Calculated properties

- PdPtTi (Pnma, #62): r²SCAN N(E_F) 0.56 per eV per atom
- TbBi2O4Br (P4/mmm), Br on O's site, in the growth that favours it most: r2SCAN with HSE06 band edges defect formation enthalpy with the Fermi energy at midgap 2.07 eV
- C44H28 (P-1, #2): r2SCAN+rVV10 C–H nearest-neighbor distance 1.08 angstrom, nearest-neighbour C–C distance 1.37 angstrom
- Bi2InO6Tl (R3, #146): HSE calculated minimum vertical gap between the valence and conduction bands 3.42 eV, calculated band gap including spin-orbit coupling 3.19 eV, calculated minimum direct band gap with spin-orbit coupling 3.30 eV
- Na2NiO6Pd2 (C2/m, #12): r2SCAN+U E_hull 0.0 meV atom⁻¹, density 5.38 g/cc
- bismuth orthotantalate (BiTaO4) (I4_1/amd, #141): LAK mean atomic volume 16.1 Å3/atom; vs experiment: BiTaO4 (Pnna): volume 13.72 Å³/atom (diffraction)
- Sm2Ti2O5S2 (I4/mmm): r2SCAN with HSE06 band edges depth of the n-type pinning level below E_C -0.89 eV
- Ag2HgS4Sn (I-42m, #121): r2SCAN+rVV10 shifted to the HSE06 gap calculated onset–gap separation (E_onset − E_gap) 0.01 eV, direct-transition absorption onset at α = 10 × 10⁴ cm⁻¹ 2.26 eV, direct absorption coefficient at 589 nm 8.9 per μm, photovoltaic efficiency limit of a 0.5 μm film from direct optical transitions 30.2 %
- Pm-3m Sc3InN(110) on P42/mnm TaO2(100): r2SCAN+rVV10 ideal work of separation (W_sep) 1.95 J m⁻², closest atomic contact across the interface 2.02 angstrom, V_CPD -1.76 eV
- CaNiPd3O8 (R-3m): r2SCAN+U shifted to the HSE06 gap direct-transition absorption onset at α = 1 × 10⁴ cm⁻¹ 3.22 eV, calculated onset–gap separation (E_onset − E_gap) 0.30 eV, direct-transition absorption onset at α = 10 × 10⁴ cm⁻¹ 3.55 eV, direct absorption coefficient at 589 nm 0.00 per μm, photovoltaic efficiency limit of a 0.5 μm film from direct optical transitions 2.5 %
- CdMg2S2Se (Cmc2_1, #36): self-consistent phonons (a learned potential corrected by r2SCAN+rVV10, on DFT's structure as the potential relaxed it when warm) dynamical stabilization temperature (SCPH, r2SCAN-corrected potential) 0.0 K, degree of anharmonicity σ at 300 K from SCPH with a machine-learned potential corrected to r2SCAN, neglecting zero-point vibrations 0.23, SCPH static frequency of the lowest cell-doubling phonon at 300 K with an r2SCAN-corrected MLIP 39 cm⁻¹, static frequency of the lowest Γ-point optical phonon at 300 K from SCPH with an r2SCAN-corrected potential 51 cm⁻¹, SCPH static frequency of the lowest Γ-point optical mode (if polar) at 300 K with an r2SCAN-corrected MLIP 51 cm⁻¹, lowest static mode wavenumber in the superlattice at 300 K from SCPH using an r2SCAN-corrected machine-learned force field 25 cm⁻¹
- Ti2ZrMoS8 (C2/m): r2SCAN+rVV10 mean bond length at the S site for 3-fold coordination 2.463 angstrom
- Sc4CoAs (Pnma): r²SCAN magnetization M 0.19 μ_B/atom
- Ir3Mg2PtSi4 (P-4m2, #115): r²SCAN interband contribution to ε_2 at 0.5 eV 43, interband contribution to ε_2 at 0.75 eV 43, interband contribution to ε_2 at 1 eV 42, interband contribution to ε_2 at 1.25 eV 33, interband contribution to ε_2 at 1.5 eV 29, interband contribution to ε_2 at 2 eV 21
- CuAu-I ordered In0.5Ga0.5As, silicon atom occupying a gallium lattice site: HSE trap level E_t − E_v (+1/0) 0.70 eV, trap depth E_c − E_t (+1/0) 0.00 eV
- IrLi4O6Rh (C2, #5): r²SCAN average QTAIM charge of Li 0.91 e, average QTAIM charge of Rh 1.41 e, average QTAIM charge of Ir 1.86 e, average QTAIM charge of O -1.15 e
- ordered Si0.5Ge0.5 (Pmma, #51): SG4 calculated maximum gap around the Fermi energy 0.275 eV, calculated HOMO-LUMO gap 0.275 eV; vs experiment: Si0.5Ge0.5 (alloy, amorphous): optical gap 1.45 eV (film, hydrogenated a-Si,Ge:H, about 50 at.% Ge, glow discharge, Tauc plot)
- AsLaNNi2 (Cmcm, #63): r²SCAN N(E_F) 0.70 per eV per atom
- ZnIn2Se2S2 (P1), holes: HSE06 with spin–orbit coupling thermoelectric power at 900 K and a carrier density of 1e+18 cm⁻³ 682 μV K⁻¹, thermoelectric power at 900 K and a carrier density of 1e+19 cm⁻³ 484 μV K⁻¹, thermoelectric power at 900 K and a carrier density of 1e+20 cm⁻³ 295 μV K⁻¹, thermoelectric power at 900 K and a carrier density of 1e+21 cm⁻³ 142 μV K⁻¹
- Ti6TaPd9 (Pmma): r²SCAN calculated band gap 0.00 eV
- AuBaSe2TeY (Cmcm, #63): HSE06 with spin–orbit coupling intrinsic conductivity normalised by the relaxation time τ at 900 K 0.0011 ×10¹⁸ per Ω m s
- Au5SbS4 (P21/c): r2SCAN+rVV10 mean atomic volume 22.8 Å3/atom
- wurtzite cadmium(II) selenide (P6_3mc, #186), +2% biaxial strain in the (10-10) plane: vdW-DF mean atomic volume 31.5 Å3/atom; vs experiment: unstrained CdSe (P63mc): volume 28.05 Å³/atom (diffraction)
- PdRb2S4W (Fddd, #70): r2SCAN with spin–orbit coupling valence-band spin splitting 0.00 meV, linear-in-k valence-band spin-splitting parameter 0.00 eV Å, energy separation of the spin-split conduction bands 0.00 meV, spin-splitting coefficient α for conduction electrons 0.00 eV Å